Calculated properties

* 2H-CuAlO2: r2SCAN meta-GGA high-frequency dielectric constant ε∞ (r2SCAN) 5.25; vs expt.: CuAlO2 (R-3m): electronic permittivity 5.1 (single crystal, in the basal plane, fit to refractive-index dispersion from interference fringes)
* AlSeCl (Pnma): r2SCAN meta-GGA high-frequency dielectric constant ε∞ (r2SCAN) 3.79